Calculated properties

WMo₂Ru (Fm3̄m) | PET-OMAD-S (machine-learned potential) | isotropic aggregate VP 5.420 km/s | transverse sound velocity vt of the polycrystalline aggregate 2.475 km/s | θD^el 336.4 K
corundum (Al₂O₃) | an optimally tuned hybrid | calculated E_gap 9.91 eV; vs lab value: band gap = 9.0 eV (α (corundum), approximate value)
I (C2/m), no spin | r²SCAN+D3 | volumetric mass density 4.99 g/cm^3 | D(EF) 0.09 per eV per atom; vs lab value: I (orthorhombic, Cmce): density = 4.94 g/cm³ (293 K)
B2 RuAl (Pm-3m) | DFT-PBE | volume 13.6 Å³/atom; vs lab value: volume = 13.39 Å³/atom (diffraction)
TiAl₄C₄ (P3̄m1) | DFT-PBE | bulk elastic modulus 176 GPa
PtCdIn (P4/nmm) | DFT-r2SCAN | volumetric mass density 10.70 g/cm^3 | E_coh per atom 3.51 eV per atom | D(EF) 0.409 per eV per atom
Lu₄GeC₂Sb (P6̄m2) | r²SCAN+rVV10 | ΔHf -0.78 eV per atom
Dy₄O₃Cl₆ (P3̄1m) | r²SCAN+rVV10 (remark: 4f moments left out) | magnetic moment 0.00 μ_B/atom
MgGeN₂ (P3m1), +3% biaxial strain in the (0001) plane, other dimensions held | DFT-r2SCAN | total energy per atom referenced to zero strain 23.01 meV atom⁻¹ | mean in-plane stress σ∥ (positive = tensile) 9.801 GPa
CsBH₄ (F4̄3m) | DFT-HSE06 | calculated E_gap 6.91 eV
Rb2CoBr4 (P21/m) | r²SCAN+U | magnetic moment 0.00 μ_B/atom
Cd paired with P in Ga₃₄In₂N₃₆ | VASP (PBE+U) | energy level above the valence-band maximum (VBM) 1.007 eV | peak temperature in the DLTS spectrum 576 K | PL energy 1.78 eV | radiative capture coefficient for electrons 0.400 10⁻¹³ cm³/s
C3H2S3 (P1) | rev-vdW-DF2 | volume 16.1 Å³/atom
LiSrBi (Pnma) | r²SCAN, of the electrons alone, at long wavelengths | linear birefringence 0.066 | refractive index 3.153
AgSn₃ (I4/mmm) | DFT-PBEsol | electronic DOS in a window of about ±0.2 eV centered on the Fermi energy 0.457 states/eV per atom | mean carrier speed at the Fermi energy 10.22 10⁵ m/s | isotropically averaged Drude plasma energy 7.908 eV | ωp (basal plane) 7.953 eV | unscreened plasma frequency along c 7.817 eV | orientationally averaged ρλ figure of merit 9.427 10⁻¹⁶ Ω m²
wurtzite GaP (P6₃mc), Ga-site Cd, under -0.75% of biaxial strain in the (0001) plane, 1 in 18 | PET-OMAD-S+D3(BJ) (machine-learned potential) | substitutional energy 1.44 eV
corundum-type In2O3 (R-3c) | DFT-PBEsol (remark: doubtful) | static k value 12.8
KNH₂ (P2₁/m) | vdW-DF3-opt2 | volumetric mass density 1.78 g/cm^3 | signed distance to the hull of all other phases (positive above) -79 meV atom⁻¹; vs lab value: density = 1.64 g/cm³ (298 K)
Pd5TlSe (P4/mmm) | r²SCAN+rVV10 | volume 16.8 Å³/atom
LiMn₂FeO₆ (R3) | DFT-HSE06 | calculated E_gap 2.07 eV
La₂Hf₃O₉ (Pmc2₁) | DFT-r2SCAN | static k value 35.3
PtAu (P4/mmm) | phonons alone in r²SCAN, at 300 K | electron mean free path λ at room temperature (r2SCAN) 18.5 nm
K₃V₃O₈ (P3̄m1) | r²SCAN+U | magnetic moment 0.00 μ_B/atom
ReAlSi (I4mm), no spin | DFT-r2SCAN | ΔHf -0.51 eV per atom